Calculated properties

According to LDA, rock-salt SrO in Fm-3m has a coefficient of linear expansion at 300 K averaged over the three principal axes of 11.23 10⁻⁶/K, a Grüneisen coefficient at a temperature of 300 K of 1.553, a heat capacity Cp at 300 K of 45.28 J/(mol K) and an entropy (298.15 K) of 53.04 J/(mol K). In experiments on it, the linear thermal expansion coefficient is 13.5 10⁻⁶/K (cubic, 293 to 923 K), the Grüneisen parameter is 1.74, the heat capacity is 45 J/(mol K) (298.15 K, evaluated compilation) and the standard entropy is 54.9 J/(mol K) (298 K).